Q: What does hybrid DFT (HSE06) give for cubic Ga4InMgS8 (F-43m, No. 216) (-2% [111] uniaxial strain)?
A: The calculated band gap is 0.0 eV.

Task: estimate the r2SCAN+U result for rhombohedral AlFeO3 (R3c, No. 161).
Answer: calculated band gap 2.8 eV

Q: What does DFT-PBEsol give for monoclinic W2NbTiC3 (Cm, No. 8) ((1+1) SL)?
A: The calculated band gap is 0.0 eV.

Task: estimate the r2SCAN0 result for tetragonal Mo2BaO4 (I41/amd, No. 141) (at the lattice parameters of CaMo2O4).
Answer: calculated band gap 3.1 eV

Q: What does r2SCAN+U+rVV10 give for monoclinic Co2TlNaCl6 (C2/c, No. 15)?
A: The calculated band gap is 3.2 eV.

Q: What does hybrid DFT (HSE06) give for triclinic RuAg2CsBr8 (P-1, No. 2)?
A: The calculated band gap is 0.4 eV.

Task: estimate the G0W0 with spin-orbit coupling result for Zn3MoN4 (Pmn21).
Answer: calculated band gap 3.3 eV

Task: estimate the hybrid DFT (HSE06) result for monoclinic InRb3Cs2Cl6 (C2/m, No. 12).
Answer: calculated band gap 4.4 eV

Task: estimate the hybrid DFT (HSE06) result for trigonal NiSeS (P3m1, No. 156).
Answer: calculated band gap 0.0 eV

Q: What does DFT-PBEsol give for cubic GaSrBa (F-43m, No. 216)?
A: The calculated band gap is 0.0 eV.

Task: estimate the hybrid DFT (HSE06) result for Föppl-structure LiO (under biaxial strain of -4.5% in the (10-10) plane).
Answer: calculated band gap 4.9 eV
Experimentally, unstrained LiO (P63/mmc) has an optical gap of 3.0 eV (powder, 295 K, UV/Vis diffuse reflectance).

Q: What does hybrid DFT (HSE06) give for orthorhombic ZnY4Te3 (Cmmm, No. 65)?
A: The calculated band gap is 0.0 eV.